| Crystal | Space group | System | Method | Remark | Result | measured |
|---|---|---|---|---|---|---|
| orthorhombic MgSiN2 | Pna21 | - | r2SCAN | - | ρ_calc 3.15 g/cm^3; energy relative to competing phases -215 meV per atom; cohesion energy 5.36 eV/atom | density = 3.12 g/cm³ (X-ray density, X-ray powder diffraction) |
| Lu2BeZn | Fm-3m | - | r2SCAN | - | E_f -0.17 eV/atom | - |
| Tl2BaHfTe4 | I-42m | - | r²SCAN+rVV10 | - | ρ_calc 7.07 g/cm^3; cohesion energy 3.90 eV/atom | - |
| SrTcRhSi2 | P4/nmm | - | PBEsol | - | ρ_calc 6.46 g/cm^3; DOS at the Fermi level 0.68 per eV per atom | - |
| IrVO4 | P-42_1m | - | r2SCAN | - | maximum magnetic moment on an individual atom 0.43 Bohr magnetons; saturation magnetization 0.00 T; magnitude of the spin polarization at the Fermi level 97 %; energy gain of the FM state over the most stable alternative spin configuration -32 meV per magnetic atom | - |
| ordered Ge0.5Si1.5MoN4 | Pm | - | HSE06 | - | calculated direct band gap 2.44 eV | - |
| ilmenite-type CoTiO3 | - | - | PBE | - | ρ_calc 4.96 g/cm^3; energy relative to competing phases 110 meV per atom; cohesion energy 6.01 eV/atom | density = 5 g/cm³ |
| NaNdSe2 | P-3m1 | - | HSE06 | 4f levels left out | calculated direct band gap 3.05 eV | - |
| TaWTi2 | F-43m | - | PW91 | doubtful: it includes the strain energy of another functional's geometry | E_f 0.01 eV/atom | - |
| GaSe, doped with 10^16.55 cm⁻³ Mg, grown at 550 °C with anion share 1 | - | - | VASP (PBEsol with hybrid band edges) | - | log10 of the hole concentration in cm⁻³ 15.21; log₁₀ of the concentration of compensating charges in cm⁻³ 16.05 | - |
| Sc2Mg2Ru | I4/mmm | - | r2SCAN | - | V/N 20.6 Å^3/atom | - |
| HoHg2 | P6/mmm | - | PBEsol | - | V/N 22.6 Å^3/atom | volume = 23.07 Å³/atom (diffraction) |
| Rh3Pt4Cu2 | C2/m | - | r²SCAN+rVV10 | - | V/N 13.9 Å^3/atom | - |
| LiSnSb | F-43m | wavelength: 300, thickness: 10 | PBEsol, from the optical spectrum | - | plasma frequency of the conduction electrons 2.11 eV | - |
| Mg3CdZn4O8 | Pm | +3% biaxial strain in the (001) plane | r2SCAN | - | calculated direct gap Eg,dir 1.730 eV | - |
| Al3Ge5Si2As2 | P-4m2 | - | a learned potential, quasi-harmonic to first order, on a structure that the potential relaxed and DFT didn't | - | mean linear thermal expansivity at 300 K calculated with a machine-learned force field (MLFF) 4.1 ppm/°C; mean linear thermal expansion coefficient from 300 to 1000 K predicted by a machine-learning potential 4.8 ppm/°C; average Grüneisen parameter at 300 K from a machine-learning potential 0.57; thermal pressure coefficient αK_T at 300 K (MLIP) 0.94 MPa/K; linear thermal expansion coefficient along the a axis at 300 K from a machine-learning potential 4.2 ppm/°C; linear thermal expansion coefficient along the b axis at 300 K from a machine-learned potential 4.2 ppm/°C | - |
| ZrWN2O2 | Pc | - | PBE | - | min. internuclear distance 1.920 Å | - |
| SnIn2 | Fm-3m | on the lattice of AuIn2 | PBEsol | doubtful | mean density of states in a window of roughly ±0.2 eV centred on EF 0.195 states/eV per atom; mean Fermi velocity ⟨vF⟩ 9.251 10⁵ m/s | - |
| CuAl3 | I4/mmm | - | PBEsol | - | ρ_calc 4.062 g/cm^3; mean nearest-neighbor separation 2.750 Å; unit-cell parameter a 3.889 Å; c-axis length 7.812 Å; average Cu-site bond length (12 nearest neighbors) 2.754 Å | - |
| CsNbPt | P4/nmm | - | r2SCAN | - | net spin moment 0.00 Bohr magnetons per atom | - |
| Yb2InN | Cmcm | - | r2SCAN | the magnetic order is undecided | maximum magnetic moment on an individual atom 0.39 Bohr magnetons; saturation magnetization 0.08 T; magnitude of the spin polarization at the Fermi level 87 %; energy gain of the FM state over the most stable alternative spin configuration -1 meV per magnetic atom | - |
| Mg2AuAl3 | P6_3/mmc | wavelength: 300, thickness: 10 | PBEsol | - | plasma energy (minimum over polarisation directions) 3.81 eV; ratio of the second-largest to the largest principal plasma energy 1; reflectance R at λ = 300 nm 77 %; −Re(ε)/Im(ε) at a wavelength of 300 nm 1.99; color coordinate L* 90; a* (redness/greenness) 1 | - |
| Pb2V2O7 | P-1 | - | r²SCAN+rVV10 | - | calculated direct band gap 2.37 eV | - |
| SrBiO2I | Cmcm | - | r2SCAN | - | ρ_calc 6.48 g/cm^3; cohesion energy 4.22 eV/atom | - |
| InGeTe3 | R-3 | - | r2SCAN | - | m*e along the lightest axis 0.10 m_0; electron effective mass in the heaviest direction 0.26 m_0; m*_DOS,e 0.13 m_0; energy of the next band above the CBM at the same k-point, relative to the CBM 0.55 eV; minimum CB to CB+1 separation ΔE_min around the CBM 0.46 eV; effective hole mass mh* along the direction of smallest mass 0.48 m_0 | - |
| AlAs | - | - | PET-OMAD-S (machine-learned potential) | without LO-TO splitting | top zone-centre optical mode 350 cm⁻¹ | highest zone-centre phonon = 363 cm⁻¹ (zinc blende, Raman) |
| UMoB4 | Cmmm | - | PBEsol | - | E_f -0.54 eV/atom | - |
| Na2Mg5Cu4 | I4/mmm | - | r2SCAN | - | maximum zone-center phonon frequency without the nonanalytic correction 286 cm⁻¹; lowest optic-mode frequency ω_opt,min 46 cm⁻¹; vibrational frequency of sodium moving in phase with its own copies 85 cm⁻¹ | - |
| LuAuGe | P63mc | at 4 GPa | revPBE | - | calculated E_gap 0.00 eV | - |
| Rb2ZnCrF6 | P4/mmm | - | r²SCAN+U | - | calculated E_gap 1.70 eV | - |
| Mg2In3 | P4/m | - | r2SCAN | - | V/N 23.4 Å^3/atom | - |
| CuCo3O4 | C2/m | - | r²SCAN+U | - | calculated direct band gap 1.17 eV | - |